Formula & Symmetry & Case & Theory & Result & observed \\
\hline
chalcopyrite copper iron sulfide (CuFeS2) & - & - & DFT (r2SCAN) & vibrational entropy (50 K) 13.2 J/(mol K); vibrational entropy (100 K) 39.2 J/(mol K); vibrational entropy (200 K) 85.2 J/(mol K); vibrational entropy (298 K) 119.2 J/(mol K); vibrational entropy (600 K) 185.2 J/(mol K); vibrational entropy (1000 K) 235.2 J/(mol K) & standard entropy = 125 J/(mol K) (tetragonal, 298 K) \\
orthorhombic YAsS & Pnma & - & DFT (r2SCAN) & cohesive energy 5.11 eV/atom; states at Fermi level 0.007 per eV per atom; unenhanced Sommerfeld coefficient 0.048 mJ/(mol K²); density 5.21 g/cm³ & - \\
InTeI & P21/c & - & r2SCAN+rVV10 & vibrational entropy (50 K) 38.7 J/(mol K); vibrational entropy (100 K) 75.6 J/(mol K); vibrational entropy (200 K) 122.1 J/(mol K); vibrational entropy (298 K) 150.9 J/(mol K); vibrational entropy (600 K) 202.8 J/(mol K); vibrational entropy (1000 K) 240.6 J/(mol K) & - \\
CuAl with Pt substituted for 1 of the 10 Cu atoms and Zn for 5 of the 10 Al atoms & - & - & DFT (r2SCAN) & volume change on forming from the elements 1.70 %; heat of formation -0.2523 eV/atom; energy above competing phases 0.0457 eV/atom & - \\
tetragonal Co4Cu3 & I4/mmm & - & PBEsol+DMFT & electronic heat capacity coefficient γ 95.62 mJ/(mol K²) & - \\
YMg4Rh2 & P42/mnm & - & DFT (r2SCAN) & energy above hull 88 meV/atom; cohesive energy 3.51 eV/atom; states at Fermi level 0.52 per eV per atom; unenhanced Sommerfeld coefficient 8.54 mJ/(mol K²); density 4.74 g/cm³ & - \\
WC-type VN & P-6m2 & - & r2SCAN, harmonic, at constant volume & harmonic heat capacity at 298 K by r2SCAN 32.4 J/(mol K) & VN (Fm-3m): heat capacity = 38 J/(mol K) (298.16 K, low-temperature calorimetry) \\
orthorhombic half-doped LSMO (SrLaMn2O6) & Imm2 & - & r2SCAN+U & energy above hull 0.0 meV/atom; states at Fermi level 0.11 per eV per atom; unenhanced Sommerfeld coefficient 2.5 mJ/(mol K²); density 6.23 g/cm³ & La0.5Sr0.5MnO3 (alloy, rhombohedral perovskite, R-3c): density = 6.24 g/cm³ (powder XRD Rietveld) \\
orthorhombic Ni3VTe2S2 & Cmm2 & - & DFT (r2SCAN) & energy above hull 86 meV/atom; cohesive energy 4.12 eV/atom; states at Fermi level 0.68 per eV per atom; unenhanced Sommerfeld coefficient 12.88 mJ/(mol K²); density 5.58 g/cm³; formation energy with spin-orbit coupling -0.478 eV/atom & - \\
orthorhombic Ta4VFe3 & Pmmm & - & DFT (r2SCAN) & energy above hull 79 meV/atom; cohesive energy 6.34 eV/atom; states at Fermi level 0.84 per eV per atom; unenhanced Sommerfeld coefficient 15.84 mJ/(mol K²); density 13.4 g/cm³; formation energy with spin-orbit coupling -0.041 eV/atom & - \\
ScTaC2 & I41/amd & - & PBEsol+DMFT at 600 K with a fixed double counting & magnetic ions' share of the states at the poorer edge of the gap by DMFT, taken as 0 if there is no gap or a wide band sets it 0.00 %; electronic heat capacity coefficient by DMFT 1.424 mJ/(mol K²) & - \\
tetragonal Ce2AsTe3 & P-4m2 & - & r2SCAN+rVV10 & energy above hull 2 meV/atom; cohesive energy 4.68 eV/atom; states at Fermi level 0.31 per eV per atom; unenhanced Sommerfeld coefficient 4.38 mJ/(mol K²); density 7.09 g/cm³; formation energy with spin-orbit coupling -1.459 eV/atom & - \\
hexagonal Ba2SrIr2O9 & P63/mmc & - & a learned potential, harmonic, at constant volume, without any electrons' part, on a structure that the potential relaxed and DFT didn't & harmonic heat capacity at 298 K by a learned potential 279 J/(mol K) & - \\
Zr2Nb3W & R-3m & - & DFT (r2SCAN) & energy above hull 54 meV/atom; cohesive energy 6.42 eV/atom; states at Fermi level 1.53 per eV per atom; unenhanced Sommerfeld coefficient 21.72 mJ/(mol K²); density 9.06 g/cm³; formation energy with spin-orbit coupling 0.024 eV/atom & - \\
hexagonal K4MgCdSn2 & P-6m2 & - & DFT (r2SCAN) & energy above hull 23 meV/atom; cohesive energy 1.84 eV/atom; states at Fermi level 0.012 per eV per atom; unenhanced Sommerfeld coefficient 0.24 mJ/(mol K²); density 3.04 g/cm³; formation energy with spin-orbit coupling -0.249 eV/atom & - \\
cubic RhAsTe & P213 & - & DFT (PBEsol) & lowest optical phonon at the zone centre (negative if imaginary) 99.66 cm⁻¹; mean linear thermal expansion coefficient at 300 K 7.138 10⁻⁶/K; mean Grüneisen parameter at 300 K 1.482; heat capacity at constant pressure at 300 K 70.62 J/(mol K); entropy at 298.15 K 91.89 J/(mol K) & - \\
tetragonal RhIrAl2 & P4/mmm & - & DFT (r2SCAN) & energy above hull 0.0 meV/atom; cohesive energy 6.04 eV/atom; states at Fermi level 0.26 per eV per atom; unenhanced Sommerfeld coefficient 2.40 mJ/(mol K²); density 10.9 g/cm³; formation energy with spin-orbit coupling -1.089 eV/atom & - \\
monoclinic YbCo(OH)2Cl2 & Pm & - & r2SCAN+U+rVV10 & energy above hull 125 meV/atom; states at Fermi level 0.85 per eV per atom; unenhanced Sommerfeld coefficient 16.00 mJ/(mol K²); density 4.84 g/cm³; formation energy with spin-orbit coupling -1.694 eV/atom & - \\
trigonal barium zincate (BaZnO2) & P3121 & - & r2SCAN, quasi-harmonic to first order, at constant pressure, with the electrons' part, if any & heat capacity at constant pressure at 300 K by r2SCAN 87.6 J/(mol K) & - \\
orthorhombic MgNiGaO4 & Imma & -0.5% biaxial strain in the (100) plane & PBEsol+DMFT & electronic heat capacity coefficient γ 27.419 mJ/(mol K²) & - \\
rhombohedral MnRh4Ge2 & R-3m & - & DFT (r2SCAN) & energy above hull 6 meV/atom; cohesive energy 5.21 eV/atom; states at Fermi level 0.32 per eV per atom; unenhanced Sommerfeld coefficient 5.25 mJ/(mol K²); density 10 g/cm³ & - \\
WCo2Ni & I4/mmm & - & DFT (r2SCAN) & energy above hull 126 meV/atom; cohesive energy 5.41 eV/atom; states at Fermi level 0.67 per eV per atom; unenhanced Sommerfeld coefficient 6.36 mJ/(mol K²); density 12.81 g/cm³; formation energy with spin-orbit coupling 0.110 eV/atom & - \\
tetragonal Co2Ni3Ru & P4/mmm & - & PBEsol+DMFT & electronic heat capacity coefficient γ 84.12 mJ/(mol K²) & - \\
tetragonal AgNi & P4/mmm & - & PBEsol+DMFT & electronic heat capacity coefficient γ 21.52 mJ/(mol K²) & - \\